Xenon (Xe) has no positive electron affinity: its atomic anion is unbound.

In the gas phase, cesium (Cs) has an electron affinity of 46 kJ/mol as a free atom.

In the gas phase, barium (Ba) has an electron affinity of 14 kJ/mol as a free atom.

Lanthanum (La) has an electron affinity of 54 kJ/mol.

Tables give the electron affinity of cerium (Ce) as 58 kJ/mol.

The electron affinity of praseodymium (Pr) is 11 kJ/mol.